First-principles data

Formula	Symmetry	Case	experimental value	Functional	Remark	Result
BeCsTe3Ti	P2_1/m	-	-	r2SCAN+rVV10	-	density of states at the Fermi level with spin-orbit coupling 0.10 per eV per atom
CuGa2Ni2	P4/mbm	-	-	r2SCAN	-	Drude plasma frequency 4.97 eV; RMS Fermi velocity 5.27 ×10⁵ m/s; electrical resistivity times electron MFP 11.6 ×10⁻¹⁶ Ω m²; lowest free-carrier plasma energy 4.67 eV; ωp,max 5.51 eV; resistivity–mean free path product along the best axis 8.27 ×10⁻¹⁶ Ω m²
R-3m Pt2Te3(0001) on I-43d Bi4Si3O12(110)	-	-	-	r2SCAN+rVV10	-	minimum interfacial distance 2.30 Å; interface dipole (ID) 0.49 eV
La2P4YZr	P2/m	-	-	r2SCAN	-	volume-normalized absorption cross section of a small nanosphere in water (400–700 nm) 12 μm²/μm³; volume-normalized absorption cross section of a small nanosphere in water (700–1350 nm) 6.3 μm²/μm³
Cs7NaSi8	Pa-3	-	-	HSE06	-	calculated Eg 2.15 eV
HfO6Ti2	Pbcn	-	-	HSE06	-	electronic dielectric constant 5.24; frequency of the lowest-lying optic mode at the zone centre 69 cm⁻¹; highest Γ-point phonon frequency including LO–TO splitting 900 cm⁻¹
CCl2Hg2N2	P2_1/c	-	-	r2SCAN	-	density of states effective mass for electrons 0.67 mₑ; NC (300 K) 1.4e+19 cm⁻³; ΔE to next CB 0.91 eV; hole mass 1.4 mₑ; density of states effective mass of holes 1.4 mₑ; 300 K effective density of valence-band states NV 4.2e+19 cm⁻³
MgO6SeZn2	C2/c	-	-	r2SCAN shifted to the HSE06 gap	-	long-wavelength refractive index 1.91; electronic dielectric constant 3.64; refractive index at 589 nm 1.95; long-wavelength Δn 0.008; birefringence at 589 nm 0.007; Abbe's number 27
Hf2N6Ti3Zr	C2/m	-	-	HSE06	-	softest optical mode frequency at q = 0 (negative if unstable) -96.04 cm⁻¹
Mo0.5Ge0.5O2	P42/mnm	random alloy	-	r2SCAN+U	-	E_f -1.94 eV per atom
Ag(001) on Nb2O5(111) (B-type pentoxide structure)	-	-	-	r2SCAN+rVV10	this method failed a lab check: a work of adhesion's change between two substrates	work of separation W_sep 0.730 J/m2; metal–substrate work of adhesion Wa (not exceeding 2σ_metal) 0.729 J/m2; angle of contact 116 °
Cl7Cs4U	C2/m	-	-	HSE06	-	calculated Eg 2.82 eV
ilmenite-type GeMgO3	R-3	-	volume = 9.67 Å³/atom (diffraction)	optB86b-vdW	-	volume per atom 9.9 Å³/atom
Hf3TiS8	R-3m	-	-	PBEsol	-	E_f -1.52 eV per atom
amorphous Hf39Zr33Al28 oxide	-	-	-	r2SCAN+rVV10	a learned potential made the glass	gravimetric density 6.693 g/cm^3; Young's modulus 140.164 GPa; mean cation coordination number 5.916; avg. bond length 2.051 Å; E_form -3.570 eV per atom
In0.625Al0.375As0.9375P0.0625–In0.5Al0.5As heterointerface, (001) orientation, at the in-plane lattice constant of InP	-	-	-	HSE06+SOC	-	conduction band offset ΔEc (positive if lower in In0.625Al0.375As0.9375P0.0625) 0.153 eV; valence band offset ΔEv (positive if lower in In0.5Al0.5As) 0.077 eV; calculated energy gap of In0.625Al0.375As0.9375P0.0625 1.199 eV; calculated energy gap of In0.5Al0.5As 1.429 eV